Calculated properties

compound	space group	method	result	expt.
Rb2LaScSe4	P2/m	r2SCAN+rVV10	effective hole mass along a direction 4° from the a axis 0.43 m_e; b-axis hole mass m_h,b 0.85 m_e; m_h* (4° from c*) 3.6 m_e	-
Sr₂AgIrO₆	P1̄	r2SCAN meta-GGA	hole effective mass at 3° from the c axis 1.5 m_e; effective mass of holes in a direction inclined at 5° to [11̄0] 4.5 m_e; effective mass of holes in a direction inclined at 3° to [110] 26 m_e	-
BiOSe	I4/mmm	r2SCAN meta-GGA	in-plane (ab) hole effective mass 0.50 m_e; m_h* along c 3.2 m_e	-
Ba₂PbNpO₆	C2/m	r2SCAN meta-GGA	b-axis hole mass m_h,b 2.7 m_e; out-of-plane hole effective mass (⊥ ab) 3.0 m_e; hole effective mass along a 28 m_e	-
CaMnSnBr₆	P3̄1c	r2SCAN+U+rVV10	in-plane (ab) hole effective mass 1.6 m_e; m_h* along c 0.96 m_e	-
LiMn₃(HSeO₃)₆(SeO₃)₂	R3̄	r2SCAN+U	in-plane (ab) hole effective mass 12 m_e; m_h* along c 10 m_e	-
calcium metasilicate	C2/c	r2SCAN meta-GGA	m*_h (∥ [101̄]) 1.8 m_e; b-axis hole mass m_h,b 4.5 m_e; m_h* (26° from c*) 9.3 m_e	-
CsNa₂CuO₂	Pnnm	r2SCAN meta-GGA	b-axis hole mass m_h,b 10 m_e; hole effective mass along a 12 m_e; m_h* along c 16 m_e	-
CaPdO₃	R3̄	r2SCAN meta-GGA	in-plane (ab) hole effective mass 3.9 m_e; m_h* along c 8.6 m_e	-
SrCaCoF₇	Pnma	r2SCAN+U	b-axis hole mass m_h,b 11 m_e; m_h* along c 42 m_e	-
CdPuO₂(TeO₃)₂	C2/m	r2SCAN+rVV10	b-axis hole mass m_h,b 4.5 m_e; effective mass of holes in a direction inclined at 31° to [101] 7.7 m_e; effective mass of holes in a direction inclined at 18° to [101̄] 16 m_e	-
HgMo(SO₄)₂	R3̄	r2SCAN+U	in-plane (ab) hole effective mass 3.4 m_e; m_h* along c 43 m_e	-
RbSb(AsO₄)₂	P3̄	r2SCAN meta-GGA	in-plane (ab) hole effective mass 6.4 m_e; m_h* along c 2.3 m_e	-
Cs₅AsS₄Br₂	Amm2	r2SCAN+rVV10	hole effective mass along a 1.3 m_e	-
beta-tin monoselenide	-	r2SCAN+rVV10	m_h* along c 0.068 m_e; hole effective mass along a 0.12 m_e; b-axis hole mass m_h,b 0.48 m_e	SnSe (orthorhombic Pnma layered): hole mass 0.16 m_e (single crystal, along c, 20 K, ARPES); SnSe (orthorhombic, distorted NaCl, Pnma): hole mass 0.15 m_e
CdMn2SnO6	R3	r2SCAN+U	in-plane (ab) hole effective mass 1.1 m_e; m_h* along c 1.2 m_e	-
Rb₂CrPu₃O₁₂	C2/m	r2SCAN meta-GGA	hole effective mass at 14° from the c axis 2.0 m_e; hole effective mass at 14 degrees from the direction perpendicular to the bc plane 7.5 m_e; b-axis hole mass m_h,b 8.7 m_e	-
Rb₂SrCd₂S₄	C2/m	r2SCAN+rVV10	m_h* along c 0.53 m_e; b-axis hole mass m_h,b 3.6 m_e; hole effective mass along a* 12 m_e	-
ZnCoF₄	C2/c	r2SCAN+U	hole effective mass at 11° from the c axis 14 m_e; b-axis hole mass m_h,b 15 m_e; hole effective mass at 11 degrees from the direction perpendicular to the bc plane 21 m_e	-
AgHgNiF6	C2/c	r2SCAN+U	effective mass of holes in a direction inclined at 25° to [101] 4.1 m_e; effective mass of holes in a direction inclined at 3° to [101̄] 8.7 m_e; b-axis hole mass m_h,b 13 m_e	-
C36H34N4O4	P-1	r2SCAN+rVV10	effective hole mass at 16 degrees from the direction perpendicular to the a–c plane 1.4 m_e; effective mass of holes in a direction inclined at 5° to [101] 3.4 m_e; effective mass of holes in a direction inclined at 18° to [111̄] 15 m_e	-
C12H11FO4S	P-1	r2SCAN+rVV10	effective hole mass along a direction 7° from the a axis 3.3 m_e; hole effective mass at 3° from the c axis 15 m_e	-
SrMoF₆	R3̄	r2SCAN+U	in-plane (ab) hole effective mass 23 m_e; m_h* along c 13 m_e	-
Ca₂MgMn₂O₈·2H₂O	P1̄	r2SCAN+U	hole effective mass at 20 degrees from the direction perpendicular to the bc plane 11 m_e; hole effective mass at 14° from the b axis 17 m_e; m_h* (12° from c*) 41 m_e	-